1. CsYOS (Pmm2): TPSS electron effective mass m* 0.46 mₑ
2. YPt3Si2 (P6/mmm): r²SCAN ρ 11.99 g/cc, cohesive energy 6.00 eV per atom, Fermi-level density of states 0.59 per eV per atom
3. CsPd4Bi5 (P-6m2): r2SCAN+rVV10 ρ 9.94 g/cc, energy above the lowest-energy combination of other phases 36 meV per atom, cohesive energy 3.45 eV per atom, Fermi-level density of states 0.38 per eV per atom
4. KAcPoTe (P-6m2): r2SCAN+rVV10 volume 43.0 Å³ per atom
5. HfVN2 (R3m): GGA-PBEsol lowest zone-centre optic mode frequency (negative when imaginary) 125.5 cm⁻¹
6. CaTiSiO5 (C2/c): r²SCAN magnetic moment 0.00 μB per atom
7. CsInI2 (Pmma): r2SCAN+rVV10 magnetic moment 0.00 μB per atom
8. SrGeV2O8 (C2/m): r²SCAN magnetic moment 0.00 μB per atom
9. face-centered cubic Ir, +1.8% [001]/[110] shear strain: r²SCAN room-temperature resistivity 4.8 micro-ohm cm; vs experiment: unstrained Ir (fcc, Fm-3m): resistivity 5.3 μΩ cm (273 K)
10. Sc2SCl2 (P-3m1): GGA-PBEsol ρ 3.02 g/cc, Fermi-level density of states 0.42 per eV per atom
11. TaNb2C3 (Immm), -1% biaxial strain in the (001) plane: GGA-PBE calculated energy band gap 0.00 eV
12. MgZnO2 (P3m1), under 10 GPa: r²SCAN static relative permittivity 6.5
13. Al12Ga24N36 doped with beryllium: VASP (HSE06 on PBE+U geometries) transition level referenced to the VBM 0.6704 eV, barrier to non-radiative hole capture 3.67e-05 eV, decimal logarithm of the coefficient of hole capture -4.48 cm³/s, temperature of the DLTS peak 264 K
14. zinc-blende InSb (F-43m): GGA-PBE volume 37.0 Å³ per atom; vs experiment: volume 33.85 Å³/atom (diffraction)
15. LaFeNiAs2 (I-4m2): r²SCAN ρ 7.36 g/cc, energy above the lowest-energy combination of other phases 46 meV per atom, cohesive energy 4.61 eV per atom, Fermi-level density of states 0.55 per eV per atom
16. CuSe2 (Pnnm): r2SCAN, from the Fermi surface average unscreened plasma frequency 4.74 eV; vs experiment: CuSe2 (phase not stated): plasma energy 5.4 eV (approximate, free-carrier part with interband transitions removed, reflectivity Drude-oscillator fit)